Simulation summary

When MnBe (space group Pm-3m, cubic) (compare: mixture) is calculated with DFT (LDA), the DFT-LDA bandgap E$_g$ is 0.00 eV.
We ran DFT (LDA) on La3Au3Sb4 (space group I-43d) (compare: mixture) and found that its DFT-LDA bandgap E$_g$ is 0.59 eV. In experiments on La3Au3Sb4 (I-43d), the band gap is 0.15 eV (polycrystal, optical reflectivity).